First-principles data

[HSE06+SOC] ZnHfN2 (I41/amd), holes: Seebeck coefficient at 600 K (doping 1e+18 per cm³) = 649 μV/K, Seebeck coefficient at 600 K (doping 1e+19 per cm³) = 451 μV/K, Seebeck coefficient at 600 K (doping 1e+20 per cm³) = 257 μV/K, Seebeck coefficient at 600 K (doping 1e+21 per cm³) = 89 μV/K
[DFT (r2SCAN)] Cu2MnHfS4 (I-42m): largest spin moment within a sphere = 4.14 μB
[rVV10] Sn2S3Te (P-3m1), +1% biaxial strain in the (0001) plane, other dimensions held: lowest optical phonon at the zone centre (negative if imaginary) = 54.05 cm⁻¹
[DFT (r2SCAN)] Ca2GaTcO6 (P21/c): magnetisation = 0.21 T, spin polarisation at Fermi level = 100 %
[hybrid DFT (HSE06)] WO3 (P212121): calculated least direct gap = 3.11 eV, calculated band gap with spin-orbit coupling = 3.08 eV, calculated least direct gap with spin-orbit coupling = 3.08 eV; vs experiment: WO3 (P21/c): smallest direct gap 3.5 eV (direct optical gap, photoelectrochemical); WO3 (phase not stated): band gap 2.6 eV (direct)
[r2SCAN+U] monoclinic titanium(II) oxide (C2/m): shear modulus = 110 GPa, Young's modulus = 275 GPa
[r2SCAN, corrected for spin-orbit coupling] Hg7InS6Cl5 (P-1): formation energy = -0.61 eV/atom
[DFT (r2SCAN)] MgHgTe2 (R3m) (remark: without LO-TO splitting): highest zone-center phonon frequency = 244 cm-1
[r2SCAN+rVV10] Cs2Np2PuTe6 (C2/m): field gradient Vzz (Cs) = -8.12 ×10²¹ V/m², field gradient's asymmetry (Cs) = 0.05, quadrupole coupling size (Cs) = 0.673 MHz, highest NQR line (Cs) = 0.144 MHz
[r2SCAN+rVV10] Sc2OsPt (110) (Fm-3m): work function = 4.24 eV
[HSEsol] YSc2InN4 (P2/m): calculated widest gap near the Fermi level = 1.780 eV, calculated gap between filled and empty levels = 1.780 eV
[r2SCAN+U+rVV10] MnCl2·2H2O (C2/m) (remark: has imaginary modes; without LO-TO splitting): highest zone-center phonon frequency = 3600 cm-1
[PBEsol+DMFT] WCu6Ni (P4/mmm): largest lasting moment of a d shell in the paramagnet = 0.122 μB, largest instantaneous moment of a d shell = 0.961 μB, mass enhancement of the quasiparticles = 1.073
[r2SCAN+rVV10] Pt (100)/single-layer Bi2Te3 junction (remark: the sheet didn't stay whole): unrelaxed work of separation = 2.59 J/m², spacing = 2.08 Å, work function of the contact = 5.81 eV, change of vacuum level on adding the sheet = -1.16 eV
[DFT (r2SCAN)] TiVMo2 (F-43m): net magnetic moment = 0.00 μB/atom
[r2SCAN+rVV10] Hg2Sb3I (C2/c): band centre from the valence band top (filled shells, I 5p) = -1.70 eV
[r2SCAN+rVV10 with HSE06 band edges] P42/mmc PtS(100) on P-3m1 MgI2(0001): valence offset (film less substrate) = 2.27 eV, conduction offset (film less substrate) = -0.298 eV
[r2SCAN+SOC] CaMnTeO6 (P-31c): magnetic anisotropy constant = 0.11 MJ/m³, magnetic anisotropy energy = 0.080 meV per magnetic atom
[hybrid DFT (HSE06)] Ba3Cu2O4Cl2 (Pmma): sizes of the largest moments within atomic spheres (Cu) = 0.67 μB, sizes of the largest moments within atomic spheres (O) = 0.18 μB
[PET-MAD-S 1.6 (machine-learned potential)] Hf4InGaC2 (R-3m), 1 + 1 superlattice: volume = 16.8 Å³/atom
[DFT (r2SCAN)] Sr5Pd2In (101) (I4/mcm), outermost layer half a layer of Sr, subsurface Sr and Pd: outer atoms move out from slab middle (Sr) = 0.11 Å
[r2SCAN+U+rVV10] MnNpCl5 (C2/c): energy above hull = 151 meV/atom, density = 3.59 g/cm³, formation energy with spin-orbit coupling = -1.914 eV/atom
[DFT (r2SCAN)] CsCl-type LaAg: shear modulus = 18.0 GPa, Young's modulus = 48.6 GPa, Poisson ratio = 0.35, density = 7.37 g/cm³, hydrostatic bulk modulus = 55.4 GPa, universal anisotropy index = 0.34; vs experiment: bulk modulus 48.9 GPa (270 K, from measured elastic constants)
[DFT (r2SCAN)] CdZn3S2Te2 (R3m) (remark: doubtful: the gap is so narrow that the bands may be inverted): hole mass (harmonic mean over directions) = 0.260 m_e
[DFT (r2SCAN)] Ba2PtAu3Ga4 (P-4m2): reflectance (450 nm) = 57 %, reflectance (550 nm) = 69 %, reflectance (633 nm) = 68 %, reflectance (650 nm) = 68 %
[r2SCAN+U] Pu2O(AsO4)2 (C2221): energy above hull = 0.0 meV/atom, density = 6.08 g/cm³
[DFT (r2SCAN)] TiCuZnAl (Pmmm): lowest optical phonon at the zone centre (negative if imaginary) = 138.6 cm⁻¹
[PBEsol+U] RbFeO6I (P312), at 5 GPa (remark: doubtful): volume = 14.6 Å³/atom
[r2SCAN+U+rVV10 shifted to the HSE06 gap] Al2TiBr8 (C2/c): refractive index at 589 nm (nearly perpendicular to the bc plane) = 1.84, refractive index at 589 nm (along b) = 1.87, refractive index at 589 nm (at 3° from c) = 1.89
[DFT (r2SCAN)] CoSi2/diamond (110) metal-semiconductor junction: interface energy = 4.23 J/m²
[r2SCAN+rVV10] K2Cu2PdBr6 (C2/m): energy above hull = 34 meV/atom, cohesive energy = 3.07 eV/atom, density = 4.37 g/cm³
[r2SCAN+rVV10] Ba3LaSe4 (Cmmm): formation energy = -2.33 eV/atom